First-principles data

formula & symmetry & functional & remark & bulk-to-shear modulus ratio & speed of longitudinal sound waves [km s⁻¹] & transverse acoustic velocity [km s⁻¹] & average sound speed v$_{avg}$ [km s⁻¹] & Θ$_D$ [K] & minimum phonon thermal conductivity [W/m-K] & experiment \\
\hline
tetragonal VNi$_4$Ga$_3$ & No. 123 & r2SCAN meta-GGA & metallic, and in good metals electrons carry most of the heat & 3.23 & 5.46 & 2.56 & 2.88 & 375 & 1.1 & - \\
Er2Cr2C3 & C2/m & r2SCAN meta-GGA & metallic, and in good metals electrons carry most of the heat & 1.95 & 5.63 & 3.10 & 3.46 & 437 & 1.2 & - \\
rhombohedral InSnSbS & No. 160 & r²SCAN+rVV10 & - & 2.35 & 3.37 & 1.76 & 1.97 & 188 & 0.40 & - \\
orthorhombic PrRhC$_2$ & No. 38 & r2SCAN meta-GGA & metallic, and in good metals electrons carry most of the heat & 2.04 & 5.74 & 3.13 & 3.49 & 424 & 1.1 & - \\
monoclinic LaTaO$_4$ & No. 15 & r2SCAN meta-GGA & - & 2.28 & 5.30 & 2.79 & 3.12 & 387 & 1.1 & - \\
Sr2CoN & P4/mmm & r²SCAN+rVV10 & metallic, and in good metals electrons carry most of the heat & 2.03 & 4.73 & 2.58 & 2.87 & 293 & 0.64 & - \\
hexagonal Y$_7$Cu$_3$ & No. 186 & r2SCAN meta-GGA & metallic, and in good metals electrons carry most of the heat & 2.82 & 3.92 & 1.92 & 2.16 & 215 & 0.48 & - \\
orthorhombic Y$_2$RhAgGa$_4$ & No. 38 & r2SCAN meta-GGA & metallic, and in good metals electrons carry most of the heat & 1.93 & 4.82 & 2.66 & 2.97 & 334 & 0.81 & - \\
rhombohedral Ag$_3$Bi$_3$ZrSe$_8$ & No. 166 & r²SCAN+rVV10 & - & 2.64 & 3.43 & 1.72 & 1.93 & 195 & 0.44 & - \\
tetragonal Ni$_6$IrPd & No. 123 & r2SCAN meta-GGA & metallic, and in good metals electrons carry most of the heat & 2.20 & 5.55 & 2.96 & 3.30 & 433 & 1.2 & - \\
CuI & P-3m1 & r²SCAN+rVV10 & - & 2.10 & 2.61 & 1.41 & 1.57 & 158 & 0.34 & CuI (F-43m): Debye temperature = 165 K (from elastic constants, from the elastic constants measured by Hanson et al.); CuI (zincblende, F-43m): longitudinal speed of sound = 2.797 km/s (single crystal, 300 K, Hill average of single-crystal constants, ultrasonic pulse) \\
orthorhombic V$_6$Mo$_5$Pd & No. 71 & r2SCAN meta-GGA & metallic, and in good metals electrons carry most of the heat & 2.55 & 6.39 & 3.25 & 3.64 & 447 & 1.2 & - \\
rhombohedral Sn$_2$Te$_3$ & No. 166 & r²SCAN+rVV10 & metallic, and in good metals electrons carry most of the heat & 4.13 & 2.61 & 1.12 & 1.26 & 119 & 0.27 & - \\
NiRhF6 & R-3 & r²SCAN+U & - & 1.31 & 4.33 & 2.66 & 2.94 & 384 & 1.0 & - \\
orthorhombic Ca$_4$AgGa$_3$ & No. 25 & r2SCAN meta-GGA & metallic, and in good metals electrons carry most of the heat & 1.80 & 4.21 & 2.38 & 2.64 & 265 & 0.56 & - \\
CuAlP2S6 & R3 & r²SCAN+rVV10 & - & 1.63 & 4.85 & 2.82 & 3.12 & 344 & 0.80 & - \\